With r2SCAN+rVV10, we obtain for SnO (tin(II) oxide) (Pmn2₁) a calculated bandgap energy of 1.7 eV. When SnO (P4/nmm) is measured, the band gap is 0.7 eV.

With DD-r2SCANH with spin-orbit coupling, we obtain for Ag2CdSiSe3S (Cm) a calculated bandgap energy of 1.7 eV.

With SCAN, we obtain for Na2TiF6 (P-31m) a calculated bandgap energy of 5.5 eV.

With DFT-PBEsol, we obtain for the (1 0 1) face of Ca₂MgCu₄ (I4/mcm) (9.0 Å film) a calculated bandgap energy of 0.0 eV.

Calculations on KReO₂F₄ (P-42₁m) with DFT-HSE06 yield a calculated bandgap energy of 5.1 eV.

With DD-RSH-CAM, we obtain for C2N2S2Se (Pnma) (at 1.5 GPa) a calculated bandgap energy of 4.0 eV.

Calculations on MgFeW₂N₄ (P2₁/m) with DFT-HSE06 yield a calculated bandgap energy of 0.4 eV.

With DFT-r2SCAN, we obtain for Ti₃GeO₈ (C222) a calculated bandgap energy of 2.8 eV.

With r2SCAN+rVV10, we obtain for Rb2LiGaAs2 (Ibam) a calculated bandgap energy of 1.5 eV.

Calculations on CuTi₃S₆ (R-3) with DFT-HSE06 yield a calculated bandgap energy of 0.0 eV.

Calculations on ordered Si₀.₅Sn₀.₅ (Cm) (at 1.5 GPa) with DFT-HSE06 (remark: doubtful) yield a calculated bandgap energy of 0.3 eV.

With M06-SX, we obtain for RbSrCO3F (P-6m2) a calculated bandgap energy of 6.2 eV.

With DFT-HSE06, we obtain for K₂TaCl₆ (potassium hexachlorotantalate(IV)) (I4/mmm) a calculated bandgap energy of 1.4 eV.

With DFT-HSE06, we obtain for PtTiSe4 (P2/m) a calculated bandgap energy of 0.5 eV.

With DFT-HSE06, we obtain for the (0 0 1) face of YRu₄Sn₆ (I-42m) (4.9 Å film) a calculated bandgap energy of 0.0 eV.

With DFT-HSE06, we obtain for BiSbCl8 (P2) a calculated bandgap energy of 2.3 eV.

Calculations on Ba2NiSi3 (Pmm2) with DFT-HSE06 yield a calculated bandgap energy of 0.0 eV.

With DFT-HSE06, we obtain for Ho₂OSeF₂ (P6₃/m) (remark: 4f levels left out) a calculated bandgap energy of 3.9 eV.

With DFT-HSE06, we obtain for NaAlPb₂O₆ (R3) a calculated bandgap energy of 1.8 eV.

With DFT-HSE06, we obtain for Os2Si3 (P-4c2) a calculated bandgap energy of 1.3 eV. In the lab, Os2Si3 (orthorhombic, Pbcn) shows a band gap of 2.3 eV.

Calculations on HfSn(BO₃)₂ (R-3) with DFT-HSE06 yield a calculated bandgap energy of 4.8 eV.

Calculations on YBiTiO₆ (P312) with r2SCAN+rVV10 yield a calculated bandgap energy of 2.2 eV.

With r2SCAN+U, we obtain for kirschsteinite (CaFeSiO₄) a calculated bandgap energy of 3.0 eV.

With rev-vdW-DF2, we obtain for rhombohedral LaAlO3 (R-3c) a calculated bandgap energy of 4.0 eV. When it is measured, the band gap is 5.6 eV (perovskite).

With DFT-HSE06, we obtain for Ba₂SrY₃Ag₃Al₃ (Imm2) (on the lattice of Ba2SrY3Ag3In3) a calculated bandgap energy of 0.0 eV.

With DFT-HSE06, we obtain for AlMo₄Te₄Se₄ (F-43m) a calculated bandgap energy of 0.9 eV.

Calculations on NiFeIrO₆ (P-31c) with r2SCAN+U yield a calculated bandgap energy of 0.0 eV.

Calculations on MgCdZn₂Te₄ (P3m1) with r2SCAN+D3(BJ) yield a calculated bandgap energy of 1.6 eV.

Calculations on Co₃RhIr₂ (P2₁/m) with DFT-r2SCAN yield a calculated bandgap energy of 0.0 eV.

Calculations on MnB₄ (manganese tetraboride) (Immm) (spins up-up-down) with DFT-HSE06 yield a calculated bandgap energy of 0.0 eV.

Calculations on Au2O3 (Fdd2) with DFT-r2SCAN (remark: doubtful: two programs disagree under PBEsol) yield a calculated bandgap energy of 1.2 eV.

With HSE03, we obtain for ZrS (zirconium monosulfide) (P4/nmm) (+2% biaxial strain in the (001) plane, other dimensions held) a calculated bandgap energy of 0.0 eV. When unstrained ZrS (NaCl type, Fm-3m) is measured, the band gap is 0 eV (a metal, no gap).